crystal	space group	system	theory	remark	computed band gap [eV]	experiment
distorted 1T-NbTe2	-	+2.25% strain along [010], no Poisson relaxation	SCAN	-	0.0	unstrained NbTe2 (C2/m): band gap = 0 eV (a metal, no gap)
K6ReP4	P63mc	-	HSE06	-	0.0	-
Se2 Si1	P-3m1, #164	uniaxial strain ε = -2% along [11-20]	LDA	doubtful: the gap is so narrow that the bands may be crossed or inverted	0.1	unstrained Se2 Si1 (phase not stated): band gap = 2.4 eV
Al1 Sb1	P63/mmc, #194	+2% biaxial strain parallel to (0001), zero out-of-plane strain	rMS-RPBEl	-	0.0	unstrained Al1 Sb1 (F-43m): band gap = 1.63 eV (300 K, bulk)
F6 In1 Na2 Tl1	R3, #146	-	HSE06	-	5.2	-
Ca2 O3 Sc1	-	slab model of the (001) surface, thickness ≈ 10 Å, indexed as {110} in the underlying cubic cell, Sr substituted for the outermost Ca	HSE12s	-	0.0	-
As1 In6 N1 P4	R3, #146	-1% (0001) biaxial strain	HSE06	-	0.5	-
Mg6 Pb2 S1 Se4 Te3	Fmm2, #42	-	HSE06	-	1.9	-
N6 P3 Ti1	P21, #4	-	r2SCAN+rVV10	-	0.7	-
Br6 Np1 Pd1	C2/m, #12	-	HSE06	-	2.2	-
ThTl2F6	P-62m	-	HSE06	-	4.8	-
CaWO4	I41/a	-	HSE06	-	5.7	-
Fe2 La2 Mn1	C2/m, #12	-	r2SCAN	-	0.0	-
Y2AuZn	P4/mmm	-	HSE06	-	0.0	-
Au1 C1 K1 O3	Ibca, #73	-	HSE06	-	3.2	-
Co2 Ti5	C2/c, #15	uniaxial strain ε = +2% along [010]	HSE12s	-	0.0	-
Cu1 Nb13 O33	C2/m, #12	-	CAM-B3LYP	doubtful: the k-mesh, or the interpolation on it, may be too coarse	6.0	-
Ge(TeO3)2	P21/c	-	HSE06	-	5.4	-
Cd3S2Te	P3m1	-	r2SCAN+rVV10	-	0.3	-
Ag2 Ca2 Ni7 Zn1	Pm, #6	-	HSE06	-	0.0	-
Ag0.367Cu0.633AlO2	R-3m	random alloy	HSE06	-	3.1	-
Cl1 F2 K3	Immm, #71	-	HSE06	-	6.6	-
Ba4LaO5	I4	-	r2SCAN+rVV10	-	0.0	-
O4 S1 Zn1	F-43m, #216	-	HSE06	-	6.5	-